Computed values

- monoclinic Ag₂MgSSe₃Si [Cm, #8]: DFT-r2SCAN refractive indices for light polarised (at θ = 84° from z and φ = 180° from x) 2.383, refractive indices for light polarised (along b) 2.411, refractive indices for light polarised (at θ = 6° from z and φ = 0° from x) 2.540
- orthorhombic GaPtY [Pnma, #62]: DFT-r2SCAN vibrational free energy (50 K) 23 meV/atom, vibrational free energy (100 K) 18 meV/atom, vibrational free energy (200 K) -7 meV/atom, vibrational free energy (298 K) -42 meV/atom, vibrational free energy (600 K) -196 meV/atom, vibrational free energy (1000 K) -460 meV/atom
- CaSn2O5 [P-1]: DFT-r2SCAN elastic constant (C45) 12.1 GPa, elastic constant (C46) 7.1 GPa, elastic constant (C56) 6.6 GPa
- In6TeO12 [R-3], F on O's site, site 18f at 0.02 0.22 0.4: DFT-HSE06 (remark: further charges may be stable) transition level above valence band (+1/0) 2.86 eV, transition level below conduction band (+1/0) 0.01 eV
- AsO2 [Pnma], electrons: HSE06 + SOC Seebeck coefficient at 600 K (doping 1e+18 per cm³) -668 μV/K, Seebeck coefficient at 600 K (doping 1e+19 per cm³) -470 μV/K, Seebeck coefficient at 600 K (doping 1e+20 per cm³) -275 μV/K, Seebeck coefficient at 600 K (doping 1e+21 per cm³) -105 μV/K
- cubic Ag₃FO₄S [P4̄3m, #215], -3% strain along [110], no Poisson relaxation: SevenNet-l3i5 (machine-learned potential) energy relative to the unstrained cell 2.999 meV/atom, uniaxial stress, positive in tension -2.294 GPa
- MnZnTe2 [P-4m2]: rVV10 calculated band gap 1.06 eV [experiment: MnZnTe2 (alloy, F-43m): optical gap = 2.0 eV (UV-vis-NIR absorption edge)]
- tetragonal AsSc₂ [P4/nmm, #129]: MACE-MPA-0 (machine-learned potential) lowest optical phonon at the zone centre (negative if imaginary) 98.58 cm⁻¹
- orthorhombic PSbSr₃ [Pnma, #62]: r2SCAN + SOC valence spin splitting 0.00 meV, valence spin splitting coefficient α 0.00 eV Å, conduction spin splitting 0.00 meV, conduction spin splitting coefficient α 0.00 eV Å
- rhombohedral Fe₉La₂Zr [R3̄m, #166]: DFT-r2SCAN (remark: metallic, and in good metals electrons carry most of the heat) bulk over shear modulus 2.67, longitudinal sound speed 4.55 km/s, transverse sound speed 2.27 km/s, mean sound speed 2.55 km/s, Debye temperature 302 K, minimum lattice thermal conductivity 0.80 W/(m K)
- orthorhombic AlBa₂ScSe₅ [Cmc2₁, #36], temp. 600 K: r2SCAN+rVV10 lattice thermal conductivity 1.0 W/(m K), isotopically pure lattice thermal conductivity 1.0 W/(m K), lattice thermal conductivity in 100 nm grains 0.88 W/(m K), lattice thermal diffusivity 0.70 mm²/s, isochoric heat capacity 1.46 MJ/(m³ K), heat capacity weighted anharmonic linewidth percent of frequency 3.7
- monoclinic K₂LaNpTe₄ [P2/m, #10]: r2SCAN+rVV10 magnetic moment 0.50 μB/atom
- rhombohedral InLa₄Zn₃ [R3̄m, #166]: DFT-r2SCAN mean Bader charge (La) 1.13 e, mean Bader charge (Zn) -1.08 e, mean Bader charge (In) -1.29 e
- Na3Pt [P63/mmc]: r2SCAN+rVV10 formation energy -0.03 eV/atom
- orthorhombic HgMg₃O₄ [Cmmm, #65], substitutional fluorine on the oxygen site (F_{O}), Wyck. 4h, x/a = 0.22, y/b = 0, z/c = 0.5: DFT-HSE06 transition level above valence band (+1/0) 2.15 eV, transition level below conduction band (+1/0) 0.00 eV
- C12H12N2Te2 [P-1], at 1 GPa: HSE06+D3 calculated smallest direct gap 2.131 eV
- CuZnGaSe3 [Cm], (010) surface: DFT-r2SCAN surface energy 0.39 J/m2
- monoclinic AgO₄PZn [P2₁/c, #14], neutral phosphorus monovacancy (V_{P}), at the P-rich extreme: DFT-r2SCAN unrelaxed formation energy 15.84 eV, change of net moment 1 μB
- tetragonal zircon BiVO4 [I41/amd], +2.25% biaxial strain in the (001) plane: DFT-PBEsol volume 14.7 Å³/atom [experiment: unstrained BiVO4 (I41/amd): volume = 14.63 Å³/atom (diffraction)]
- tetragonal Ba₂CaO₆W [I4/m, #87], substitutional vanadium on the tungsten site: DFT-HSE06 (remark: further charges may be stable) transition level above valence band (+1/-1) 1.58 eV, transition level below conduction band (+1/-1) 2.75 eV, transition level above valence band (-1/-2) 3.16 eV, transition level below conduction band (-1/-2) 1.16 eV
- triclinic NaO₈PrSe₂ [P1̄, #2], hydrogen at an interstitial site (Hᵢ): DD-RSH-CAM (remark: 4f levels left out) transition level above valence band (+1/-1) 5.11 eV, transition level below conduction band (+1/-1) 3.35 eV
- rhombohedral As₂BaCa₂O₈ [R3̄, #148]: AFQMC on cohesion (against r2SCAN) correction by AFQMC to the cohesive energy -0.02 eV per atom
- AgNbO₃/KNb₀.₂₅Ta₀.₇₅O₃ heterojunction (substrate: KTaO₃(001)): a dielectric-dependent hybrid + SOC (remark: this method failed a lab check: barrier for electrons) electron barrier from the first layer into the second 0.398 eV
- reidite (O₄SiZr): DFT-r2SCAN Fröhlich coupling α of the holes 3.64, binding of the holes' large polaron 319.8 meV, electronic permittivity behind the polarons 4.23, static permittivity behind the polarons 14.9, mean energy of the longitudinal polar phonons 84 meV
- hexagonal Al₃Gd₂Pd [P6₃/mmc, #194], neutral aluminum monovacancy (V_{Al}): DFT-r2SCAN change of the net moment by a vacancy 0.38 μB
- Sr3GaP3 [Cmce]: r2SCAN+rVV10 hole mass (along c) 0.41 m_e, hole mass (along b) 1.3 m_e, hole mass (along a) 1.9 m_e
- monoclinic MgGeO₃(110)/orthorhombic Rb₂S₃(110) stack, lattice match 2: r2SCAN+rVV10 with HSE06 band edges valence offset (film less substrate) -2.76 eV, conduction offset (film less substrate) -0.567 eV
- rhombohedral Be₂O₆ScTa [R3̄, #148]: DFT-r2SCAN volume 10.0 Å³/atom
- baddeleyite-type HfO₂, zirconium–sulfur complex (Zr_{Hf}–S_{O}): PBE0 (remark: S_O–Zr_Hf(+6) has rearranged away from the named sites; S_O–Zr_Hf(+6) may not be converged) transition level above valence band (+6/+4) 1.31 eV
- tetragonal MnPd(101) deposited on tetragonal La₂Pd₂O₅(110): r2SCAN+rVV10 (remark: this method failed a lab check: work of separation) work of separation 1.70 J/m²
- orthorhombic FLaS [Pnma, #62]: DFT-r2SCAN nearest neighbours (La–F) 2.44 Å, nearest neighbours (La–S) 2.87 Å
- orthorhombic Ba₂O₅Sc₂ [Pbam, #55], under 2 GPa: DFT-HSE06 onset of strong absorption (10 per μm) 5.993 eV, reflectance at 589 nm 10.46 %, refractive index at 589 nm 1.956, extinction coefficient at 589 nm 0.000, refractive index at 193 nm 2.584, extinction coefficient at 193 nm 0.280